Calculated properties

ordered Cs0.75Rb0.25F in Pm-3m / HSE06@PBE / calculated band gap 7.4 eV
cubic plumbous fluoride, pressurized to 15 GPa / PBE0@PBE / calculated band gap 6.2 eV [experiment: PbF2 (cubic, Fm-3m) at ambient pressure: band gap 5.0 eV]
SrPoF4 in I4/mcm / HSE / calculated band gap 2.5 eV
BaSrMo2O8 in I-4 / GGA-PBEsol / calculated band gap 3.8 eV [experiment: BaSrMo2O8 (alloy, I41/a): band gap 4.71 eV (nanostructure, UV-visible absorption)]
Bi2MgGeO6 in R3 / DD-r2SCANH with spin-orbit coupling / calculated band gap 4.3 eV
Sr2AlNbO6 in Fm-3m / DD-r2SCANH with spin-orbit coupling / calculated band gap 5.5 eV
cesium hexafluorobromate(V) in R-3 / HSE / calculated band gap 5.2 eV
LaMnO4 in I41/amd / r2SCAN+U / calculated band gap 1.7 eV
rocksalt calcium monosulfide, uniaxial [001] strain of +1.2% / HSE06@PBE / calculated band gap 3.5 eV [experiment: unstrained CaS (Fm-3m): band gap 4.4 eV]
YInSe2 in R-3m / HSE / calculated band gap 1.2 eV
Sc3BeC4 in Immm / GGA-PBEsol / calculated band gap 0.0 eV
TiWAlC in P63mc / GGA-PBEsol / calculated band gap 0.0 eV
ordered Sn0.25Si0.75 in P-4m2, +5.4% [100]/[001] shear strain / GGA-PBE (remark: doubtful: so small a gap may close between the k-points) / calculated band gap 0.1 eV
KFe5CrS7 in Cm / r²SCAN / calculated band gap 0.3 eV
cubic diamond (carbon), biaxially strained by +1.6% in the (001) plane, cell otherwise fixed / GFN1-xTB (tight binding) / calculated band gap 5.6 eV [experiment: unstrained C (diamond, Fd-3m): band gap 5.5 eV]
antiperovskite lithium oxide bromide / DD-r2SCANH with spin-orbit coupling / calculated band gap 7.4 eV